Calculated properties

Formula, Symmetry, System, Functional, Remark, Result, experimental value
SrPdRhGe2, P4/nmm, -, DFT-r2SCAN, -, lattice constant a 4.254 Å; lattice constant c 10.62 Å, -
Tl₃UBr₂Cl₆, C2/m, -, r2SCAN+rVV10 shifted to the HSE06 gap, -, refractive index at 589 nm (along b) 1.71; refractive index at 589 nm (nearly perpendicular to the ab plane) 1.80; refractive index at 589 nm (at 10° from a) 2.10, -
boron subarsenide, R3̄m, nitrogen substituting for arsenic, r2SCAN with HSE06 band edges, -, unpaired electrons (charge 0) 0.00; unpaired electrons (charge -1) 1; unpaired electrons (charge -2) 0.00, -
Au4In3Sb, I4/mmm, -, r2SCAN+SOC, doubtful, density of states within about 0.4 eV of the Fermi level 0.338 states/eV per atom, -
La₃Ga₂Si₃, Cmcm, -, DFT-r2SCAN, -, magnetic moment 0.06 μB/atom, -
Ca (001)/scheelite-structured CaWO₄ (112) interface, -, -, r2SCAN+rVV10, -, spacing 0.59 Å, -
Ru2RhNiAl4, Pmm2, -1% uniaxial strain along [100], DFT-PBEsol, -, "density of states within about 0.2 eV of the Fermi level 0.238 states/eV per atom; energy relative to the unstrained cell 1.107 meV/atom; uniaxial stress, positive in tension -2.736 GPa", -
CaGa2O4, P21/c, -, r2SCAN with HSE06 band edges, -, p type limit above valence band 1.61 eV; n type limit below conduction band -0.08 eV, -
ScCdNi₄, F4̄3m, -, DFT-PBEsol, -, lowest optical phonon at the zone centre (negative if imaginary) 129.8 cm⁻¹, -
W2FeIr9, P4/mmm, -, DFT-r2SCAN, -, nearest neighbours (W–Ir) 2.65 Å; nearest neighbours (Ir–Ir) 2.71 Å; nearest neighbours (Fe–Ir) 2.73 Å, -
Na2PtIr2S6, C2/m, -, DFT-r2SCAN, -, calculated least direct gap with spin-orbit coupling 1.19 eV, -
Pd6Ag5Bi, Immm, -, DFT-r2SCAN, -, absorption of a small sphere in water (400 to 700 nm) 22 μm²/μm³; absorption of a small sphere in water (700 to 1350 nm) 4.9 μm²/μm³, -
MnRuIr₃, C2/m, -, DFT-r2SCAN, -, largest spin moment within a sphere 3.50 μB, -
potassium hexachlorotungstate(V), C2/c, -, r2SCAN+U+rVV10, -, mean spins with what they induce (W) 1 μB, -
SiO₂ glass, -, chlorine at an interstitial site, DFT-HSE06, this method failed its lab check; a learned potential made the glass; HSE06 spreads holes too much in silica, standard deviation over sites of the transition level above valence band (+1/0) 0.31 eV; standard deviation over sites of the transition level above valence band (0/-1) 0.18 eV, -
Mg2Cd2TeSe3, C2, "Te vacancy, in the growth that favours it most", r2SCAN+rVV10 with HSE06 band edges, further charges may be stable, formation energy with Fermi level at valence band top (charge +2) -0.48 eV; formation energy with Fermi level at valence band top (charge +1) 1.04 eV; formation energy with Fermi level at valence band top (charge 0) 1.83 eV, -
MnNi₃Ge₂, P6₃/mmc, -, DFT-r2SCAN, -, states at the Fermi level 0.56 per eV per atom, -
W2MoAl7Co, Cm, -, HISS, -, calculated band gap 0.00 eV, -
Li₅Cu₂Ge₂, P3̄m1, spin-orbit: if heavy, "phonons alone in r2SCAN, at 300 K", -, "phonon-limited resistivity at 300 K in r2SCAN, with any correction for spin-orbit coupling 10.64 μΩ cm; mean free path of electrons at 300 K in r2SCAN, with any correction for spin-orbit coupling 21.0 nm", -
ThFe₅P₃, Pnma, -, DFT-r2SCAN, -, states at Fermi level with spin-orbit coupling 0.49 per eV per atom, -
ZrCoGa, P6̄2m, dilute limit of Cu doping, DFT-r2SCAN, it replaces Co, heat of solution at saturation -0.14 eV; change of volume 1.9 Å³ per solute atom, -
TaPd₅Ag₂, I4/mmm, -, DFT-r2SCAN, -, elastic constant (C11) 235 GPa; elastic constant (C12) 138 GPa; elastic constant (C13) 134 GPa; elastic constant (C33) 208 GPa; elastic constant (C44) 62.4 GPa; elastic constant (C66) 92.0 GPa, -
Ba₄NTe₂, I4/mmm, -, r2SCAN+rVV10, -, nearest neighbours (Ba–N) 2.70 Å; nearest neighbours (Ba–Te) 3.53 Å, -
trirutile cobalt(II) antimonate, -, -, DFT (LDA), -, calculated band gap 0.00 eV, "optical gap 1.82 eV (powder, UV-visible spectroscopy)"
skutterudite CeRu₄P₁₂ (110), -, "terminated by a half layer of P, with P beneath", DFT-r2SCAN, -, work function 5.05 eV, -
Ta₄Ru₅In, P4/mmm, -, DFT-r2SCAN, -, "electrons per atom (filled shells, Ta 5d) 3.7; band centre from the Fermi level (filled shells, Ta 5d) -3.78 eV; electrons per atom (filled shells, Ru 4d) 7.3; band centre from the Fermi level (filled shells, Ru 4d) -3.51 eV; electrons per atom (filled shells, In 5s) 1.0; band centre from the Fermi level (filled shells, In 5s) -7.34 eV", -
CaMg₂Pd₂, I4/mmm, -, DFT-r2SCAN, -, resistivity times mean free path along worst axis 16.3 ×10⁻¹⁶ Ω m², -
SmZn₂Al₂, I4/mmm, -, DFT-r2SCAN, -, mean Bader basin volume (Sm) 19.8 Å³; mean Bader basin volume (Zn) 22.7 Å³; mean Bader basin volume (Al) 13.8 Å³, -
PdCu₆Zn, Fm3̄m, -, DFT-r2SCAN, -, bulk modulus 159 GPa, -
SrLa₂Fe₂O₇, I4mm, -, r2SCAN+U, -, log moment slope with log volume 0.12; hydrostatic bulk modulus 162 GPa, -
Ba₂VN₃, Cmce, 300 K, DFT-r2SCAN, -, cubic forces at classical thermal displacements percent of harmonic 15; four phonon percent of heat carrying phonons scattering 14; tunnelling percent of conductivity 13, -
LaIn₂AlSe₆, C2/c, -, r2SCAN+rVV10, -, electron effective mass 0.58 m_e, -